Calculated properties

When LuPO4 (I41/amd) is measured, the C44 is 84.6 GPa (Brillouin scattering), the Poisson's ratio is 0.31 (Hill average of elastic constants measured by Brillouin scattering), the longitudinal speed of sound is 6.4 km/s (as a Hill average, from the elastic constants), the transverse speed of sound is 3.351 km/s (single crystal, Hill average of earlier measured single-crystal elastic constants) and the Debye temperature is 495 K (as a Hill average, from the elastic constants). DFT-PBEsol predicts that zircon-type LuPO4 (I41/amd) has an elastic constant C44 of 81.56 GPa, a Poisson's ratio (Voigt–Reuss–Hill average) of 0.301, a polycrystalline longitudinal sound velocity of 6.231 km s⁻¹, a vt (polycrystal) of 3.325 km s⁻¹ and a θD from elastic constants of 490.6 K.

Measurements on BP (F-43m) at ambient pressure find a Poisson's ratio of 0.19 and a Debye temperature of 985 K. PET-OMAD-S (machine-learned potential) predicts that wurtzite BP (P63mc) (at 8 GPa) has an elastic constant C44 of 118.7 GPa, a Poisson's ratio (Voigt–Reuss–Hill average) of 0.208, a polycrystalline longitudinal sound velocity of 10.98 km s⁻¹, a vt (polycrystal) of 6.672 km s⁻¹ and a θD from elastic constants of 985.3 K.

PBE+rVV10L gives rocksalt SnSb an elastic constant C44 of 14.74 GPa, an intraband plasma frequency ωp (isotropic average) of 8.774 eV, a mean ρ0 × λ over crystal directions of 9.052 10⁻¹⁶ Ω m², a Poisson's ratio (Voigt–Reuss–Hill average) of 0.295, a polycrystalline longitudinal sound velocity of 3.637 km s⁻¹ and a vt (polycrystal) of 1.962 km s⁻¹.

DFT-PBEsol predicts that YAg2In (Fm-3m) has an elastic constant C44 of 47.62 GPa, a Poisson's ratio (Voigt–Reuss–Hill average) of 0.356, a polycrystalline longitudinal sound velocity of 3.864 km s⁻¹, a vt (polycrystal) of 1.825 km s⁻¹ and a θD from elastic constants of 224.0 K.

As measured, SrFCl (P4/nmm) has a C44 of 28.7 GPa (ultrasonic and Brillouin scattering). PET-OMAD-S (machine-learned potential) predicts that matlockite-type SrFCl has an elastic constant C44 of 26.48 GPa, a Poisson's ratio (Voigt–Reuss–Hill average) of 0.289, a polycrystalline longitudinal sound velocity of 4.623 km s⁻¹, a vt (polycrystal) of 2.519 km s⁻¹ and a θD from elastic constants of 312.2 K.

PET-OMat-S (machine-learned potential) predicts that HfZr2N3 (I4/mmm) has an elastic constant C44 of 100.7 GPa, a Poisson's ratio (Voigt–Reuss–Hill average) of 0.270, a polycrystalline longitudinal sound velocity of 6.670 km s⁻¹, a vt (polycrystal) of 3.742 km s⁻¹ and a θD from elastic constants of 541.8 K.

When AlN (P63mc) is measured, the C44 is 118 GPa, the Poisson's ratio is 0.238 (ceramic, hot pressed, 1% porosity), the longitudinal speed of sound is 10570 m/s, the transverse speed of sound is 6333 m/s (wurtzite) and the Debye temperature is 966 K (single crystal, from elastic constants, average of measured single-crystal elastic constants). PET-OMAD-S (machine-learned potential) gives wurtzite AlN an elastic constant C44 of 104.1 GPa, a Poisson's ratio (Voigt–Reuss–Hill average) of 0.248, a polycrystalline longitudinal sound velocity of 10.36 km s⁻¹, a vt (polycrystal) of 6.000 km s⁻¹ and a θD from elastic constants of 906.4 K.

PET-MAD-S 1.6 (machine-learned potential) gives AlB4N5 (R3m) an elastic constant C44 of 179.7 GPa.

DFT-PBEsol predicts that HfPtSi (F-43m) has an elastic constant C44 of 86.63 GPa, a Poisson's ratio (Voigt–Reuss–Hill average) of 0.322, a polycrystalline longitudinal sound velocity of 4.738 km s⁻¹, a vt (polycrystal) of 2.426 km s⁻¹ and a θD from elastic constants of 306.8 K.

Measurements on HfNi2Al (Fm-3m) find a Debye temperature of 287 K (calorimetric, low-temperature specific heat). DFT-PBEsol predicts that Heusler HfNi2Al has an elastic constant C44 of 56.74 GPa, a Poisson's ratio (Voigt–Reuss–Hill average) of 0.363, a polycrystalline longitudinal sound velocity of 4.986 km s⁻¹, a vt (polycrystal) of 2.314 km s⁻¹ and a θD from elastic constants of 324.9 K.

When InSb (F-43m) is measured, the Poisson's ratio is 0.298 (isotropic average of measured elastic constants), the Knoop hardness is 220 kgf/mm² (25 g load, orientation-dependent), the longitudinal speed of sound is 3.59 km/s (293 K) and the transverse speed of sound is 1.91 km/s (293 K). When InSb (zincblende, F-43m) is measured, the Debye temperature is 203 K (300 K). DFT-PBE gives wurtzite InSb (remark: doubtful) an elastic constant C44 of 15.32 GPa, a Poisson's ratio (Voigt–Reuss–Hill average) of 0.285, a calculated Vickers hardness (empirical relation) of 2.765 GPa, a polycrystalline longitudinal sound velocity of 3.364 km s⁻¹, a vt (polycrystal) of 1.845 km s⁻¹ and a θD from elastic constants of 184.6 K.

When SiO2 (amorphous) is measured, the transverse speed of sound is 3765 m/s (293 K, fused quartz) and the Debye temperature is 494 K (from elastic constants, calculated from average sound velocity). When SiO2 (amorphous, fused quartz) is measured, the longitudinal speed of sound is 5968 m/s. When SiO2 (amorphous, vitreous) is measured, the Poisson's ratio is 0.17 (298 K). PET-OMAD-S (machine-learned potential) predicts that beta-cristobalite SiO2 (I-42d) has an elastic constant C44 of 23.62 GPa, a Poisson's ratio (Voigt–Reuss–Hill average) of 0.040, a polycrystalline longitudinal sound velocity of 5.300 km s⁻¹, a vt (polycrystal) of 3.670 km s⁻¹ and a θD from elastic constants of 479.2 K.

PET-OMAD-S (machine-learned potential) predicts that AlB2P2As (I-4m2) has an elastic constant C44 of 86.67 GPa, a Poisson's ratio (Voigt–Reuss–Hill average) of 0.250, a calculated Vickers hardness (empirical relation) of 10.94 GPa, a polycrystalline longitudinal sound velocity of 7.953 km s⁻¹, a vt (polycrystal) of 4.593 km s⁻¹ and a θD from elastic constants of 616.3 K.

In experiments on Ti3Al (P63/mmc) at ambient pressure, the C44 is 62.4 GPa, the Poisson's ratio is 0.31 (polycrystal, 298 K) and the Debye temperature is 495 K (polycrystal, calorimetric, specific heat). DFT-PBEsol gives Ti3Al (P63/mmc) (at 3 GPa) an elastic constant C44 of 62.08 GPa, a Poisson's ratio (Voigt–Reuss–Hill average) of 0.294, a polycrystalline longitudinal sound velocity of 6.953 km s⁻¹, a vt (polycrystal) of 3.758 km s⁻¹ and a θD from elastic constants of 498.5 K.

PET-MAD-S 1.6 (machine-learned potential) gives HfTi3C4 (P4/mmm) an elastic constant C44 of 160.7 GPa, a Poisson's ratio (Voigt–Reuss–Hill average) of 0.197, a polycrystalline longitudinal sound velocity of 8.074 km s⁻¹, a vt (polycrystal) of 4.962 km s⁻¹ and a θD from elastic constants of 736.4 K.

In the lab, unstrained C (graphite, P63/mmc) shows a C44 of 4 GPa (velocity of sound) and a Poisson's ratio of 0.31 (polycrystal, 298 K, isotropic graphite, extrapolated to zero porosity). rev-vdW-DF2 predicts that graphite (C) (P63/mmc) (+0.5% biaxial strain in the (0001) plane) has an elastic constant C44 of 8.61 GPa, a ΔE vs. the undeformed cell of 1.393 meV per atom, a ⟨σ∥⟩ (tension positive) of 6.107 GPa and a Poisson's ratio (Voigt–Reuss–Hill average) of 0.190.

DFT-PBEsol gives SrGaGeH (P3m1) (+2% biaxial strain in the (0001) plane) an elastic constant C44 of 40.23 GPa, a ΔE vs. the undeformed cell of 6.635 meV per atom, a ⟨σ∥⟩ (tension positive) of 2.866 GPa, a Poisson's ratio (Voigt–Reuss–Hill average) of 0.159, a polycrystalline longitudinal sound velocity of 4.405 km s⁻¹ and a vt (polycrystal) of 2.806 km s⁻¹.

PET-OMAD-S (machine-learned potential) predicts that BaSiF6 (R-3m) has an elastic constant C44 of 18.21 GPa, a Poisson's ratio (Voigt–Reuss–Hill average) of 0.298, a polycrystalline longitudinal sound velocity of 4.545 km s⁻¹, a vt (polycrystal) of 2.436 km s⁻¹ and a θD from elastic constants of 344.1 K.

MACE-MPA-0 (machine-learned potential) predicts that AlB2N2P (I-4m2) has an elastic constant C44 of 110.8 GPa, a Poisson's ratio (Voigt–Reuss–Hill average) of 0.257, a calculated Vickers hardness (empirical relation) of 13.69 GPa, a polycrystalline longitudinal sound velocity of 9.306 km s⁻¹, a vt (polycrystal) of 5.322 km s⁻¹ and a θD from elastic constants of 837.1 K.

DFT-PBEsol predicts that L12 Ag3Au (Pm-3m) has an elastic constant C44 of 53.10 GPa, a Poisson's ratio (Voigt–Reuss–Hill average) of 0.377, a polycrystalline longitudinal sound velocity of 3.728 km s⁻¹, a vt (polycrystal) of 1.659 km s⁻¹ and a θD from elastic constants of 218.2 K.

DFT-PBEsol predicts that GeS (R3m) has an elastic constant C44 of 54.80 GPa, a Poisson's ratio (Voigt–Reuss–Hill average) of 0.203, a polycrystalline longitudinal sound velocity of 4.808 km s⁻¹, a vt (polycrystal) of 2.934 km s⁻¹ and a θD from elastic constants of 359.4 K.

As measured, ZnS (F-43m) has a C44 of 46.1 GPa (at room temperature, on a single crystal). As measured, ZnS (cubic, F-43m) at ambient pressure has a Debye temperature of 315 K (300 K). As measured, ZnS (sphalerite, F-43m) at ambient pressure has a Poisson's ratio of 0.31 (isotropic polycrystal average), a longitudinal speed of sound of 5.31 km/s (mean value for mineral) and a transverse speed of sound of 2.56 km/s. DFT-PBEsol predicts that cubic ZnS (at 5 GPa) has an elastic constant C44 of 48.24 GPa, a Poisson's ratio (Voigt–Reuss–Hill average) of 0.351, a polycrystalline longitudinal sound velocity of 5.724 km s⁻¹, a vt (polycrystal) of 2.741 km s⁻¹ and a θD from elastic constants of 349.3 K.

MACE-MPA-0 (machine-learned potential) gives BaMg4 (I4/mmm) an elastic constant C44 of 14.88 GPa and a Poisson's ratio (Voigt–Reuss–Hill average) of 0.364.

When TaC (B1, Fm-3m) at ambient pressure is measured, the C44 is 153 GPa (single crystal, ultrasonics). When TaC (Fm-3m) at ambient pressure is measured, the Debye temperature is 489 K (calorimetric, computed per mole of metal atoms only, low-temperature specific heat). When TaC (face centered cubic, Fm-3m) at ambient pressure is measured, the Poisson's ratio is 0.24. DFT-PBEsol predicts that rock-salt TaC (Fm-3m) (at 8 GPa) has an elastic constant C44 of 187.9 GPa, a Poisson's ratio (Voigt–Reuss–Hill average) of 0.237, a polycrystalline longitudinal sound velocity of 6.852 km s⁻¹, a vt (polycrystal) of 4.021 km s⁻¹ and a θD from elastic constants of 602.4 K.